## tetragonal Li3O4Sb in I4/mmm, No. 139
r2SCAN results
bulk elastic modulus: 98 GPa

## trigonal Al3As2P in P3m1, No. 156
PBEsol results
bulk elastic modulus: 77 GPa

## α-cristobalite O2Si
rigid-ion Morse (force field) results
bulk elastic modulus: 17 GPa
experiment: bulk modulus 16.4 GPa (α-cristobalite, 298 K, adiabatic, Voigt-Reuss-Hill average)

## Ta2TiB6 in R-3m
PET-OMAD-S (machine-learned potential) results
bulk elastic modulus: 252 GPa

## LiEuSb in Pnma
r²SCAN+rVV10 results
bulk elastic modulus: 39 GPa

## cubic MoRuSi in F-43m, No. 216
PET-OMAD-S (machine-learned potential) results
bulk elastic modulus: 225 GPa

## trigonal Ga3NiRu2 in P-3m1, No. 164
PET-OMAD-S (machine-learned potential) results
bulk elastic modulus: 196 GPa

## tetragonal Ag2Au5In3Pt2 in P4/mmm, No. 123
r2SCAN results
bulk elastic modulus: 133 GPa

## monoclinic B6N4O4Pb in C2, No. 5
r2SCAN results
bulk elastic modulus: 86 GPa

## hexagonal AsNi2Sb in P-6m2, No. 187
PBE results
bulk elastic modulus: 122 GPa

## trigonal GaN2Y in P3m1, No. 156
MACE-MPA-0 (machine-learned potential) results
bulk elastic modulus: 96 GPa

## orthorhombic perovskite AlO3Sc
r2SCAN results
bulk elastic modulus: 229 GPa
experiment: bulk modulus 218 GPa (isothermal equation of state from diffraction to 5.2 GPa)

## cubic Al2Ge3Mn3O12 in Ia-3d, No. 230
r²SCAN+U results
bulk elastic modulus: 157 GPa

## tetragonal Al2HgS4 in I-4, No. 82
PET-OMAD-S (machine-learned potential) results
bulk elastic modulus: 40 GPa

## rhombohedral BaF5Li3 in R3m, No. 160
r2SCAN results
bulk elastic modulus: 62 GPa

## cubic AsIrTe in P213, No. 198
r2SCAN results
bulk elastic modulus: 152 GPa